crystal  symmetry  case  theory  remark  highest phonon wavenumber at q = 0 (without LO–TO splitting) [cm^-1]  observed
La3MnAlS7  P63  -  r2SCAN meta-GGA  without LO-TO splitting  479  -
Al2CaSe4  I422, tetragonal  -  DFT (PBEsol)  without LO-TO splitting  414  -
V2RhBaO8  P-3, trigonal  -  r2SCAN meta-GGA  has imaginary modes; without LO-TO splitting  936  -
CF5NS2  P-1, triclinic  at 4 GPa  HSE06+D3(BJ)  without LO-TO splitting  2025  -
YLaSbO2  I4mm, tetragonal  -  MACE-MPA-0 (machine-learned potential)  without LO-TO splitting  473  -
In3S2  R-3m  -  PET-OMat-S (machine-learned potential)  without LO-TO splitting  232  -
Ag6TiF12  R-3  -  r2SCAN meta-GGA  without LO-TO splitting  589  -
RbHS  I4/m  -  DFT (PBEsol)  without LO-TO splitting  2296  -
Mg2Ca3Ge4  C2/m, monoclinic  -  SevenNet-0 (machine-learned potential)  without LO-TO splitting  254  -
NaCN  Pnma, orthorhombic  -  HSE06 hybrid DFT  without LO-TO splitting  2195  -
ZnCu2CdBa  I-4m2, tetragonal  on the lattice of BaCdAu2Zn  r2SCAN meta-GGA  without LO-TO splitting  129  -
SrGeV2O8  C2/c, monoclinic  -  r2SCAN meta-GGA  without LO-TO splitting  1004  -
infinite-layer CuCaO2  -  +2% uniaxial strain along [100], other dimensions held  r2SCAN meta-GGA  without LO-TO splitting  593  CuCaO2 (infinite-layer, P4/mmm): highest zone-centre phonon 573 cm⁻¹ (film, 300 K, infrared reflectivity)
Sn4GeTe5  I4  +3.38% shear strain between [100] and [001]  DFT (PBEsol)  doubtful: the cells may differ in a second way, such as a distortion that only some of them made, so their differences needn't come from the stated change; without LO-TO splitting  120  -
C4H10N2O4  P212121, orthorhombic  at 4 GPa  PET-MAD-S 1.6+D3(BJ) (machine-learned potential)  without LO-TO splitting  3588  -
FeAl2Si  P63/mmc  -  DFT (PBEsol)  without LO-TO splitting  412  -
BaRhRuO6  P312  -  r2SCAN meta-GGA  without LO-TO splitting  657  -
Ta2Sc4O11  P-1, triclinic  -  SevenNet-l3i5 (machine-learned potential)  without LO-TO splitting  795  -
wurtzite CdSe  P63mc  -  AM05  without LO-TO splitting  180  -
Fe3Mn2PdNi6  Pmm2  -  MACE-MPA-0 (machine-learned potential)  without LO-TO splitting  251  -
Ag2CdSiS4  Pmn21  -  r2SCAN meta-GGA  without LO-TO splitting  519  -
FeCrV4  P4/mmm, tetragonal  -1% biaxial strain in the (001) plane  HSE06 hybrid DFT  without LO-TO splitting  380  -
BiLaO2Se  P21/m, monoclinic  -  r2SCAN meta-GGA  without LO-TO splitting  432  -
TlAgRb2I4  P2/m, monoclinic  on the lattice of Rb2KTlI4  SevenNet-0+D3(BJ) (machine-learned potential)  without LO-TO splitting  98  -
CuAuAl4  I422, tetragonal  -  PET-MAD-S 1.6 (machine-learned potential)  without LO-TO splitting  310  -
ScNiF6  R-3  at 3 GPa  r2SCAN meta-GGA  without LO-TO splitting  617  -
BeLi2SiO4  Pc, monoclinic  -  r2SCAN meta-GGA  without LO-TO splitting  983  -
chalcopyrite SnCdP2  I-42d, tetragonal  -  DFT (PBEsol)  without LO-TO splitting  339  -
CuMo3Ti4  Pmmm, orthorhombic  -  MACE-MPA-0 (machine-learned potential)  without LO-TO splitting  228  -
Ba2OS  Pmn21  -  r2SCAN+rVV10  without LO-TO splitting  300  -
W2MoCo  R-3m  -  EAM (force field)  without LO-TO splitting  232  -
Ga4N2PAs  P3m1, trigonal  -  PET-OMat-S (machine-learned potential)  without LO-TO splitting  582  -